DFT results

trigonal Al2 Mg1 Sr1 Zn2 [P-3m1] / PBEsol (remark: without LO-TO splitting) / maximum zone-center phonon frequency (no LO-TO splitting) 287 1/cm
tetragonal Mo1 N2 Ti1 [P4/mmm] / r²SCAN (remark: has imaginary modes; without LO-TO splitting) / maximum zone-center phonon frequency (no LO-TO splitting) 522 1/cm
rhombohedral ordered LiPbP0.5Sb0.5 [R3m] / PBEsol (remark: without LO-TO splitting) / maximum zone-center phonon frequency (no LO-TO splitting) 261 1/cm
rhombohedral Ba1 Cu1 Ir1 Zn1 [R3m] / MACE-MPA-0 (machine-learned potential) (remark: without LO-TO splitting) / maximum zone-center phonon frequency (no LO-TO splitting) 200 1/cm
tetragonal F4 Mn3 O2 [P42/mnm] / r2SCAN+U (remark: without LO-TO splitting) / maximum zone-center phonon frequency (no LO-TO splitting) 680 1/cm
tetragonal Ag1 Ba2 Cu1 F2 Te2 [P-4m2] / r²SCAN (remark: without LO-TO splitting) / maximum zone-center phonon frequency (no LO-TO splitting) 245 1/cm
cubic Co7 Rh1 [Fm-3m] / r²SCAN (remark: without LO-TO splitting) / maximum zone-center phonon frequency (no LO-TO splitting) 285 1/cm
tetragonal B2 C1 Ir2 La1 [I4/mmm] / r²SCAN (remark: without LO-TO splitting) / maximum zone-center phonon frequency (no LO-TO splitting) 1181 1/cm
tetragonal ordered Rb0.5Na0.5BeP [P4mm] / r2SCAN+D4 (remark: without LO-TO splitting) / maximum zone-center phonon frequency (no LO-TO splitting) 587 1/cm
orthorhombic Al3 Mo2 W3 [Cmm2] / MACE-MPA-0 (machine-learned potential) (remark: without LO-TO splitting) / maximum zone-center phonon frequency (no LO-TO splitting) 333 1/cm
BiSeBr [P21/m], +2.25% shear strain between [010] and [100] / LDA (remark: without LO-TO splitting) / maximum zone-center phonon frequency (no LO-TO splitting) 186 1/cm; vs observed: BiSeBr (Pnma): highest zone-centre phonon = 180 cm⁻¹ (film, Raman)
YCoF6 [C2] / r2SCAN+U (remark: without LO-TO splitting) / maximum zone-center phonon frequency (no LO-TO splitting) 589 1/cm
tetragonal Ca1 O2 Zn1 [P4/mmm] / optB88-vdW+U (remark: without LO-TO splitting) / maximum zone-center phonon frequency (no LO-TO splitting) 545 1/cm